DFT results

Hg3ZrS2Cl6 (P21/c), (100) surface, ending in SCl over 3 Hg, from the bulk band edges by r²SCAN+rVV10 -> E_vac − E_VBM 7.29 eV
Ca2CuZn2P3(0001) surface (P63/mmc), top layer Zn, then P, from the bulk band edges by DFT (r2SCAN) -> E_vac − E_VBM 3.85 eV
Ca9Sn3O2(10-10) surface (P-3m1), top layer a half layer of Ca, then CaSnO, 2 Ca and CaSn, from the bulk band edges by hybrid DFT (HSE06) -> E_vac − E_VBM 2.39 eV
KHg2AlTe4 (I222), (100) surface by DFT (r2SCAN) -> E_vac − E_VBM 5.72 eV
C12H12CdN12(001) surface (P-1), top layer N, then C (out of CH) and C, from the bulk band edges by r²SCAN+rVV10 -> E_vac − E_VBM 7.50 eV
NiCoCr4S8(110) surface (F-43m), top layer NiCoCr2S4, then 2 S, from the bulk band edges by DFT (r2SCAN) -> E_vac − E_VBM 5.71 eV
Ba4Sb2SiSe11 (Cmc21), (010) surface, ending in Si over 2 Se and Se, from the bulk band edges by hybrid DFT (HSE06) -> E_vac − E_VBM 5.55 eV
ordered Mg0.2Hg0.4Cd0.4Te(001) surface (I-4m2), top layer a half layer of Hg, then Te and Cd, from the bulk band edges by hybrid DFT (HSE06) -> E_vac − E_VBM 5.37 eV
BeAlSiO4(OH) (P21/c), (12-1) surface, ending in Be (out of BeO3) over 2 O, BeH, 3 O (out of BeO3) and O, from the bulk band edges by DFT (r2SCAN) -> E_vac − E_VBM 7.84 eV
beta-Ga2Se3(010) surface (Cc), top layer a half layer of Ga2Se2, then GaSe, from the bulk band edges by hybrid DFT (HSE06) -> E_vac − E_VBM 6.54 eV
Ba2SrIn2O6(001) surface (I4/mmm), top layer O, then Ba, from the bulk band edges by hybrid DFT (HSE06) -> E_vac − E_VBM 4.71 eV
PtSnTe(100) surface (P213), top layer SnTe, then 2 Pt, from the bulk band edges by hybrid DFT (HSE06) -> E_vac − E_VBM 4.88 eV
blödite-type Na2Ni(SO4)2·4H2O(010) surface, top layer O, then O, S (out of SO), OH, O (out of SO), H, OH and Na, from the bulk band edges by r²SCAN+U -> E_vac − E_VBM 9.20 eV
BaVS3 (Cmc21), (110) surface, 23.0 Å film by hybrid DFT (HSE06) (remark: doubtful) -> E_vac − E_VBM 4.36 eV
Cs2SiAs2(110) surface (Ibam), top layer Cs, then As, from the bulk band edges by hybrid DFT (HSE06) (remark: The ionisation energy lies outside the usual range, so it may be wrong) -> E_vac − E_VBM 1.78 eV
RaCoO6At(11-20) surface (P312), 5.2-Å-thick slab by DFT (r2SCAN) -> E_vac − E_VBM 5.64 eV
Ag2MgGeS4(110) surface (Pmn21), top layer Mg, then S, from the bulk band edges by DFT (r2SCAN) -> E_vac − E_VBM 5.62 eV
Pb2Ti3O8(100) surface (C2/m) by DFT (r2SCAN) -> E_vac − E_VBM 5.11 eV
β-SnSe(010) surface, top layer Sn, then Se, from the bulk band edges by r²SCAN+rVV10 -> E_vac − E_VBM 4.30 eV [lab value: SnSe (orthorhombic (GeS-type, Pnma)): surface ionisation energy 4.92 eV ((100) face, XPS secondary cut-off)]
LaSbS3(100) surface (P21/c) by r²SCAN+rVV10 -> E_vac − E_VBM 5.15 eV
BaTi8O16(010) surface (P-1), top layer a half layer of Ba, then 2 O, from the bulk band edges by hybrid DFT (HSE06) -> E_vac − E_VBM 3.92 eV
Rb2Ag(SCN)3 (P21/c), (010) surface, ending in Rb over N, from the bulk band edges by hybrid DFT (HSE06) -> E_vac − E_VBM 5.70 eV
MnGa2Se4(001) surface (P-42m), top layer a half layer of Mn, then 2 Se, from the bulk band edges by hybrid DFT (HSE06) -> E_vac − E_VBM 6.57 eV
CsNO3(10-10) surface (P31), top layer O, then O and O, from the bulk band edges by hybrid DFT (HSE06) -> E_vac − E_VBM 7.25 eV
Sn2HfS6, 2D sheet, keeping the Sn2PtS6 lattice by hybrid DFT (HSE06) -> E_vac − E_VBM 7.25 eV
ZrS(101) surface (I41md), top layer a half layer of S, then Zr, from the bulk band edges by DFT (r2SCAN) -> E_vac − E_VBM 3.74 eV
Sr2Cu3O4Br2(103) surface (I4/mmm), top layer a half layer of Cu, then O2Br, from the bulk band edges by hybrid DFT (HSE06) -> E_vac − E_VBM 5.51 eV
SrAs2 (P21/c), (010) surface by r²SCAN+rVV10 -> E_vac − E_VBM 3.23 eV
Sr3SiO5(001) surface (P4/ncc), top layer a half layer of Sr, then O, from the bulk band edges by DFT (r2SCAN) -> E_vac − E_VBM 2.15 eV
KCuH2(110) surface (C2/m), 16.6-Å-thick slab by PBEsol+D3(BJ) -> E_vac − E_VBM 3.14 eV
LiRuF6(0001) surface (R-3), top layer a half layer of Li, then 3 F, from the bulk band edges by hybrid DFT (HSE06) -> E_vac − E_VBM 10.89 eV
ordered Sr0.75Ca0.25O(221) surface (Cmmm), top layer SrCaO2, then Sr2O2, from the bulk band edges by DFT (r2SCAN) -> E_vac − E_VBM 4.07 eV